Simulation summary

Calculations on La₃Rh₂In₃Ge in P-62m with DFT (r2SCAN) yield a N_5d(EF) of La in states/(eV·La atom) of 0.49, a N_4f(EF) of La in states/(eV·La atom) of 0.067, a N_4d(EF) of Rh in states/(eV·Rh atom) of 0.39, a N_5s(EF) of In in states/(eV·In atom) of 0.062, a N_5p(EF) of In in states/(eV·In atom) of 0.30 and a N_4s(EF) of Ge in states/(eV·Ge atom) of 0.026. With r2SCAN+U, we obtain for KCr₂HfO₈ in C2/m a magnetic moment of 0.08 μ_B/atom. With r2SCAN+U, we obtain for RbSr₂CoO₄ in Cmcm a magnetic transition temperature (MFA) of 81 K and a θCW of -90 K. Calculations on trigonal AlAsO₄(0001) on a SiO₂(101) (P4₁2₁2) substrate with r2SCAN+rVV10 yield a smallest cross-interface atomic separation of 1.60 Å. Calculations on CuMg₈Al₁₅O₃₂ in R-3m with DFT (r2SCAN) yield an E_f of -3.13 eV atom⁻¹. Calculations on RbSi₂BO₆ in P2₁2₁2₁ with DFT (r2SCAN) yield an electron effective mass of 0.52 m_0. Calculations on Y8FeIn3 in P63mc with DFT (r2SCAN) yield a Js of 0.026 T and a spin polarization of the density of states at the Fermi level of -5 %. Calculations on Hf₃Ga₅ in Cmcm with DFT (r2SCAN) yield an imaginary part of the dielectric constant due to interband transitions at 3 eV of 20 and an imaginary part of the dielectric constant due to interband transitions at 5 eV of 13. Calculations on P63/mmc Ti3Al(0001) on P312 SrGeTeO6(0001) with r2SCAN+rVV10 yield a smallest cross-interface atomic separation of 3.03 Å and an interface dipole (ID) of 1.33 eV. With DFT (r2SCAN), we obtain for the 119Sn Mössbauer spectrum of TiZnSn in Cmmm a Sn isomer shift relative to CaSnO₃ or SnO₂ of 1.81 mm/s, a tin quadrupole splitting Δ of -1.57 mm/s, an electric field gradient Vzz at Sn of 18.4 ×10²¹ V/m² and a quadrupole asymmetry parameter for tin of 0.42. With r2SCAN+rVV10, we obtain for CaMg₂Sb₂ in P-3m1 an rms displacement of Ca along c at 298 K of 0.108 Å, a u_rms,⊥c(Ca, 298 K) of 0.112 Å, an rms displacement of Mg along c at 298 K of 0.111 Å, a u_rms,⊥c(Mg, 298 K) of 0.108 Å, an rms displacement of Sb along c at 298 K of 0.097 Å and a u_rms,⊥c(Sb, 298 K) of 0.094 Å. With r2SCAN+rVV10 with HSE06 band edges, we obtain for O substituting for I (OI) in rubidium triiodide in Pnma (Wyckoff position 4c at (0.34, 0.25, 0.35)) a donor level (+/0) above Ev of 1.00 eV, a donor level (+/0) below Ec of 1.58 eV, an acceptor level (0/-) above Ev of 1.10 eV and an acceptor level (0/-) below Ec of 1.48 eV. With DFT (r2SCAN), we obtain for La3Si on amorphous ZrO2 (remark: a learned potential made the glass) a vacuum work function of the electrode cleaved from the insulator of 2.717 eV. With DFT (r2SCAN), we obtain for AgIn4Sn in Fddd an electric field gradient Vzz at Ag of -1.10 ×10²¹ V/m², a quadrupole asymmetry parameter for silver of 0.44, an electric field gradient Vzz at In of 3.02 ×10²¹ V/m², a quadrupole asymmetry parameter for indium of 0.65, a magnitude of e²qQ/h at the In site of 56.3 MHz and a highest zero-field quadrupole resonance frequency of the In nuclei of 9.05 MHz. Calculations on Fm-3m Rb2S(111) on F-43m CdTe(110) with r2SCAN+rVV10 with HSE06 band edges yield a valence band offset ΔEv (positive if lower in CdTe) of 1.18 eV and a conduction band offset ΔEc (positive if lower in CdTe) of 2.85 eV. With DFT (PBEsol), we obtain for neutral antisite Au on the S sublattice (AuS) (3-fold site) in BaScAuS₃ in Cmcm (36-atom cell, μi = μi(pure element)) a formation energy E_f of 2.88 eV. With r2SCAN+rVV10, we obtain for SnGeF₆ in P312 an average volume per atom of 14.4 Å3/atom. Calculations on Ge substituting for As (GeAs) in Rb₂Mg₅As₄ in Cmcm (on the 8f position with (x, y, z) = (0, 0.27, 0.1)) with DD-RSH-CAM yield a donor level (+/0) above Ev of 0.47 eV, a donor level (+/0) below Ec of 1.94 eV, an acceptor level (0/-) above Ev of 0.98 eV and an acceptor level (0/-) below Ec of 1.43 eV. Calculations on ZrPd₅ in C2/m with DFT (r2SCAN) yield a shear modulus G of 66.4 GPa, a modulus of elasticity in tension of 178 GPa, a Poisson's ratio of 0.34, a volumetric mass density of 11 g/cm3, a modulus of hydrostatic compression of 181 GPa and an elastic anisotropy index Aᵁ of 0.76. With hybrid DFT (HSE06), we obtain for C15H18N2O3 in P-1 a calculated direct band gap of 2.87 eV and a calculated Eg^SOC of 2.85 eV. Calculations on BaMg4Au4 in P42/nmc with DFT (r2SCAN) yield an imaginary part of the dielectric constant due to interband transitions at 3 eV of 5.0 and an imaginary part of the dielectric constant due to interband transitions at 5 eV of 3.7. Calculations on RbCuO₂ in C2/c with DFT (PBEsol) yield an average volume per atom of 19.4 Å3/atom. Measurements on RbCuO2 (Cmcm) find a volume of 19.50 Å³/atom (diffraction). Calculations on ThAu in Cmcm with DFT (r2SCAN) yield an unscreened intraband plasma energy of 3.99 eV, a minimum unscreened ħω_p over polarizations of 3.20 eV, a lowest bulk plasmon energy of 13.66 eV, a −ε′/ε″ (633 nm) of 0.36, a percentage of solar radiation absorbed by an opaque slab of 38 % and a luminous transmittance T_lum for a 10 nm thin film of 26 %. With HSE06 + spin-orbit coupling, we obtain for electrons in C8H8O4Zn in P-1 a Seebeck coefficient at 900 K and a carrier concentration of 1e+18 cm⁻³ of -655 μV/K, a Seebeck coefficient at 900 K and a carrier concentration of 1e+19 cm⁻³ of -456 μV/K, a Seebeck coefficient at 900 K and a carrier concentration of 1e+20 cm⁻³ of -259 μV/K and a Seebeck coefficient at 900 K and a carrier concentration of 1e+21 cm⁻³ of -67 μV/K. Calculations on MgGaSnS₄ in Imma with DFT (r2SCAN) yield a resistivity–mean free path product along the worst axis of 48.8 ×10⁻¹⁶ Ω m². With r2SCAN+rVV10, we obtain for K₃Bi₂InS₆ in C2/m a potassium 3p occupation number per atom of 6.0, an occupied K 3p band center relative to the valence band maximum of -13.17 eV, a bismuth 6s occupation number per atom of 2.0, an occupied Bi 6s band center relative to the valence band maximum of -9.44 eV, a bismuth 6p occupation number per atom of 2.1 and an indium 5s occupation number per atom of 0.9. Calculations on MnAu₂Ga in Fm-3m (uniaxially strained by -1.2% along [110]) with DFT (r2SCAN) yield a magnetic moment of 1.04 μ_B/atom. Calculations on PbSiP₂ in P3m1 with rev-vdW-DF2 yield an average volume per atom of 26.2 Å3/atom. With DFT (r2SCAN), we obtain for the (101) facet of ZrNb₂Tc in Immm a γ_surf of 2.52 J/m^2. With HSEsol, we obtain for Ga substituting for Ge (GaGe) (site 2 of 3) in ZrNi₆Ge₆ in P-31m (1 in every 18 substituted) an electronic density of states near the Fermi level (within about 0.4 eV) of 0.432 states/eV per atom. Calculations on MnCo₂Al₄ in R-3m with r2SCAN + spin-orbit coupling yield a Co orbital moment for magnetization along the c axis of 0.012 μ_B and an orbital moment per Co atom (M ∥ a) of 0.014 μ_B. With DFT (r2SCAN), we obtain for SrMnFeP2 in I-4m2 a real relative permittivity (n² − k²) at 633 nm of 7.4 and an imaginary relative permittivity (2nk) at 633 nm of 14.